Computed values

| Compound | Space group | System | Method | Result | experiment |
|---|---|---|---|---|---|
| Pt2ZrVS8 | P3m1, trigonal | 1.5 GPa | SCAN | electronic DOS in a window of about ±0.4 eV centered on the Fermi energy 0.265 states/eV per atom; degree of spin polarisation around EF 67.91 %; largest single-site spin moment (m_max) 1.394 μ_B | - |
| Ag2SO3 | P21/c | electrons | r²SCAN+SOC | thermopower at 600 K for a doping level of 1e+18 cm⁻³ -730 μV/K; thermopower at 600 K for a doping level of 1e+19 cm⁻³ -532 μV/K; thermopower at 600 K for a doping level of 1e+20 cm⁻³ -334 μV/K; thermopower at 600 K for a doping level of 1e+21 cm⁻³ -138 μV/K | - |
| Y6SbAs2S3 | C2/m, monoclinic | - | r²SCAN | E_form -1.96 eV atom⁻¹ | - |
| fcc Cu | - | +1.5% [001] uniaxial strain | LDA | computed energy band gap 0.00 eV | unstrained Cu (Fm-3m): band gap = 0 eV (a metal, no gap) |
| Fe2Pd3Ni3 | Pm | -1.5% biaxial strain in the (001) plane | EAM (force field) | atomic volume 12.6 Å^3/atom | - |
| C10H6Cl6N2Zn | P-4b2, tetragonal | - | r²SCAN+rVV10 | N NQCC (absolute value) 3.38 MHz; max. NQR freq. (N) 2.70 MHz | - |
| Ag7Al3 | Pm | - | r²SCAN | mean Ag Bader volume 18.4 Å³; mean Al Bader volume 12.5 Å³ | - |
| Cr2Te4O11 | P21/c | - | r²SCAN+U | stiffness matrix element C46 1.4 GPa | - |